## C15 ZrW₂
optB88-vdW results
average volume per atom: 18.6 Å3/atom
measured: volume = 18.40 Å³/atom (diffraction)

## Eu(SH)Br (P63mc)
r2SCAN+rVV10 results
average volume per atom: 25.8 Å3/atom

## Li₇AmO₆ (R3)
r²SCAN results
average volume per atom: 9.9 Å3/atom

## C18H10F2N2O4 (P-1), at 3 GPa
vdW-DF3-opt1 results
average volume per atom: 8.6 Å3/atom
measured: C18H10F2N2O4 (P-1) at ambient pressure: volume = 10.92 Å³/atom (293 K, diffraction)

## LiLaOTe (P4/nmm)
r²SCAN results
average volume per atom: 21.7 Å3/atom

## MgCuAl (P-62m)
r2SCAN+SOC results
average volume per atom: 16.1 Å3/atom

## Ta2TiAlN2 (P4/nmm)
PET-MAD-S 1.6 (machine-learned potential) results
average volume per atom: 12.2 Å3/atom

## Si2(CN2)N2 (Aea2)
r²SCAN results
average volume per atom: 13.2 Å3/atom

## ZrNbTe4 (P2/m)
r2SCAN+rVV10 results
average volume per atom: 28.7 Å3/atom

## BaMgTe₂ (Pnma)
r2SCAN+rVV10 results
average volume per atom: 34.8 Å3/atom

## LiPu(HF₂)₂F₂ (P2₁/c)
r²SCAN results
average volume per atom: 11.6 Å3/atom

## PbTaNbO₆ (P-1), ordering with P-1 symmetry, 67% of pairs unlike
HSE results
average volume per atom: 14.9 Å3/atom

## V6Au (R-3)
r²SCAN results
average volume per atom: 13.8 Å3/atom

## La₁₂Co₅Ge (Immm)
r²SCAN results
average volume per atom: 27.5 Å3/atom

## LaAsO₄ (I4₁/a)
BEEF-vdW results
average volume per atom: 13.8 Å3/atom

## AuSn₄Sb₂ (C2/m)
r2SCAN+rVV10 results
average volume per atom: 28.6 Å3/atom

## YScO4 (Cm), -1% biaxial strain in the (001) plane
HSE results
average volume per atom: 11.6 Å3/atom

## hexagonal ZnTe (P6₃mc)
bond-order (force field) results
average volume per atom: 27.4 Å3/atom
measured: volume = 27.59 Å³/atom (diffraction)

## Pb₂OPo (P4/nmm)
GGA-PBEsol results
average volume per atom: 26.9 Å3/atom

## Ca₂AgIn₃ (Pmm2)
r²SCAN results
average volume per atom: 25.8 Å3/atom

## Bi₂VSbO₈ (I-4), at a pressure of 5 GPa
mBEEF results
average volume per atom: 12.9 Å3/atom

## Cs₃F₂I (P-3m1)
HSE results
average volume per atom: 36.0 Å3/atom

## Cu₃AsS₄ (Pmn2₁)
r2SCAN+rVV10 results
average volume per atom: 17.8 Å3/atom
measured: volume = 18.37 Å³/atom (diffraction)

## Mo₂OsB₂ (Pnnm)
r²SCAN results
average volume per atom: 11.1 Å3/atom

## ordered MgCuSn₀.₇₅Ge₀.₂₅ (P-43m)
r²SCAN results
average volume per atom: 19.0 Å3/atom

## CoNiPt₂ (Cmmm)
r²SCAN results
average volume per atom: 13.3 Å3/atom

## Sb₄Te₂S (R-3m)
r2SCAN+rVV10 results
average volume per atom: 30.4 Å3/atom

## CaTiN₂ (R-3m)
r²SCAN results
average volume per atom: 11.5 Å3/atom
measured: CaTiN2 (Pmmn): volume = 13.41 Å³/atom (293 K, diffraction)

## Cu₄ZnAl (C2/m)
GGA-PBEsol results
average volume per atom: 12.1 Å3/atom

## 1T-HfS₂ (P-3m1), under uniaxial strain of +1.2% in the [1-100] direction
r2SCAN+rVV10 results
average volume per atom: 22.4 Å3/atom

## ZnSeO4 (I41/a)
GGA-PBEsol results
remark: doubtful: it relaxed to a cell whose proportions differ from the given one's by over 8%
average volume per atom: 12.7 Å3/atom

## LaMgIrIn₃ (Pmma)
r²SCAN results
average volume per atom: 23.0 Å3/atom